At the r2SCAN+rVV10 level, HgTl₂Cl₄ (Pbam, no. 55) shows a field gradient Vzz (Tl) of 4.26 ×10²¹ V/m² and a field gradient's asymmetry (Tl) of 0.80.
According to vdW-DF3-opt2, Al₂MgO₄ spinel (remark: without LO-TO splitting) has a highest zone-center phonon frequency of 745 cm-1. In the lab, Al2MgO4 (Fd-3m) shows a highest zone-centre phonon of 782 cm⁻¹ (cubic spinel, single crystal, Raman spectroscopy).
According to r2SCAN, a Se vacancy in ZnSe has a metastable transition level above valence band (+2/+1) of 1.50 eV and a metastable transition level above valence band (+1/0) of 0.59 eV.
At the r2SCAN level, GaPdSc₂ (Fm3̄m, no. 225) shows a plasma frequency of 5.40 eV, a rms Fermi velocity of 5.96 ×10⁵ m/s and a resistivity times mean free path of 10.4 ×10⁻¹⁶ Ω m².
At the HSE06 + spin-orbit coupling level, electrons in Rb2PtH4 (P42/mnm) shows a Seebeck coefficient at 900 K (doping 1e+18 per cm³) of -772 μV/K, a Seebeck coefficient at 900 K (doping 1e+19 per cm³) of -574 μV/K, a Seebeck coefficient at 900 K (doping 1e+20 per cm³) of -375 μV/K and a Seebeck coefficient at 900 K (doping 1e+21 per cm³) of -178 μV/K.
According to PET-OMat-S (machine-learned potential), Sn₂Zn₂CaBa (P3̄m1, no. 164) (remark: doubtful: it relaxed to a cell whose proportions differ from the given one's by over 8%) has a shear modulus (Hill average) of 23.47 GPa, a Young's modulus (Hill average) of 57.78 GPa, an elastic constant C11 of 87.28 GPa, an elastic constant C12 of 18.12 GPa, an elastic constant C13 of 26.89 GPa and an elastic constant C33 of 34.03 GPa.
At the r2SCAN level, CaGeSiO₅ (C2/c, no. 15) shows a quadrupole coupling size (Ge) of 58.5 MHz, a highest NQR line (Ge) of 9.74 MHz, a field gradient Vzz (Si) of -0.97 ×10²¹ V/m² and a field gradient's asymmetry (Si) of 0.10.
According to r2SCAN, Sc15Mg6B18F2 (P31m) has a mean surface energy of the equilibrium shape of 0.75 J/m², a share of the equilibrium shape on its main form of face of 71 %, a flatness of the equilibrium shape of 5.02, an elongation of the equilibrium shape of 1, a sphericity of the equilibrium shape of 0.62 and a formation energy of a 5 nm particle of -0.711 eV per atom.